The measured atomic electron affinity of molybdenum (Mo) is 0.75 eV. What is the atomic electron affinity of magnesium (Mg)? It is zero or negative, since the atom doesn't bind an extra electron.